Calculated properties

In the lab, CrVO4 (Cmcm) shows a highest zone-centre phonon of 930 cm⁻¹ (powder, Raman spectroscopy). When alpha-MnMoO4-type chromium orthovanadate is calculated with r²SCAN+U (remark: without LO-TO splitting), the highest phonon wavenumber at q = 0 (without LO–TO splitting) is 950 cm-1.